MnTi2GeO6 (R3) / HSE06 / theoretical energy gap 2.31 eV
PtIn₁₀S₁₀ (Pbam) / r2SCAN+rVV10 / theoretical energy gap 0.15 eV
NH₄SnBr₃ (R3) / HSE06 / theoretical energy gap 2.10 eV
SrSc₄Zn₅ (P4/mmm) / r2SCAN / theoretical energy gap 0.00 eV
Bi4Mn3ScO12 (C2) / HSE06 / theoretical energy gap 2.58 eV
Gd2MoO6 (C2/c) / HSE06 / theoretical energy gap 3.40 eV; vs experiment: band gap 3.28 eV (powder, absorption edge from reflection spectrum)
Zn₃Cd₅Hg₂Se₂Te₈ (Pm) / HSE06 / theoretical energy gap 0.85 eV
Hf₄ZnGaN₂ (P6̄m2) / PBEsol / theoretical energy gap 0.00 eV
zircon (ZrSiO₄) / r2SCAN / theoretical energy gap 5.24 eV; vs experiment: band gap 6.5 eV (body-centred tetragonal, approximate experimental value)
Ca3N2 (C2/m) / HSE12s / theoretical energy gap 2.44 eV; vs experiment: Ca3N2 (α, anti-bixbyite, Ia-3): band gap 1.55 eV
Al₆TeO₁₂ (R3̄) / HSE06 / theoretical energy gap 5.69 eV
C₂₀H₃₂Cl₂CuN₄O₁₂ (P1̄) / HSE06 / theoretical energy gap 2.66 eV
HfTaSe₂Te₂ (P3̄m1) / HSE06 / theoretical energy gap 0.00 eV
Ta2V2CN (P3m1) / HSE06 / theoretical energy gap 0.00 eV
Ga₂Al₃As₄Sb (Imm2), (010) surface plane, film thickness 8.2 Å / HSE06 / theoretical energy gap 1.37 eV
Ba₂IrZnO₆ (Fm3̄m), at a pressure of 12 GPa / HSE06 (remark: not the ground state) / theoretical energy gap 1.46 eV
Ca2IBr3 (R-3m) / HSE06 / theoretical energy gap 5.10 eV
Ge₂HgS₂Te (P3̄m1) / HSE06 (remark: doubtful) / theoretical energy gap 0.42 eV
beta-NaOH·4H₂O / r2SCAN+rVV10 / theoretical energy gap 5.22 eV
BiTe (P3̄m1) / rev-vdW-DF2 / theoretical energy gap 0.00 eV
TlRuV2O8 (C2/m) / HSE06 / theoretical energy gap 1.92 eV
CoAlGe (P4/nmm), biaxially strained by +1% in the (110) plane / r2SCAN+rVV10 / theoretical energy gap 0.00 eV
CsAmO4 (P21/c) / HSE06 / theoretical energy gap 1.16 eV
SrCoCmO₄ (I4mm) / HSE06 / theoretical energy gap 2.69 eV
Ni₆ZrO₈ (Fm3̄m) / HSE06 / theoretical energy gap 3.35 eV
Sc₄Fe₇Si₆ (Im3̄m) / r2SCAN / theoretical energy gap 0.00 eV
In5As4Sb (R-3m) / MS-B86bl / theoretical energy gap 0.00 eV
Cd₄Zn₂Se₂Te₃S (P1) / HSE06 / theoretical energy gap 1.62 eV
YTi₂AlC (P4/mmm) / HSE06 / theoretical energy gap 0.00 eV
La₄GePTe₂ (P2/m) / optPBE-vdW / theoretical energy gap 0.00 eV
Pu (Fddd) / HSE06 / theoretical energy gap 0.00 eV; vs experiment: band gap 0 eV (γ, orthorhombic, metallic, no gap)
LiHg2GaTe4 (I-4) / r2SCANh / theoretical energy gap 1.34 eV